formula; space group; system; theory; remark; ω_max(Γ) [cm⁻¹]; observed
Sr6Ta2O11; P1; -; r2SCAN meta-GGA; without LO-TO splitting; 797; -
Hg3Ga2O6; R-3c; -; SevenNet-0+D3(BJ) (machine-learned potential); without LO-TO splitting; 681; -
chalcopyrite ZnGeAs2; -; at 2 GPa; r2SCAN meta-GGA; without LO-TO splitting; 281; ZnGeAs2 (I-42d) at ambient pressure: highest zone-centre phonon = 276 cm⁻¹ (room-temperature micro-Raman)
MoZn4; Im-3m; -; HISS; "doubtful; without LO-TO splitting"; 258; -
SnSi4C5; Imm2; -; PET-OMAD-S (machine-learned potential); without LO-TO splitting; 845; -
K2PtSe2; Cmc2_1; -; SevenNet-0 (machine-learned potential); without LO-TO splitting; 201; -
CaSnS2; P21/m; -; r²SCAN+rVV10; without LO-TO splitting; 294; -
cubic Ce2O3; -; -; r²SCAN+U; without LO-TO splitting; 511; Ce2O3 (P-3m1): highest zone-centre phonon = 409 cm⁻¹ (powder, Raman spectroscopy)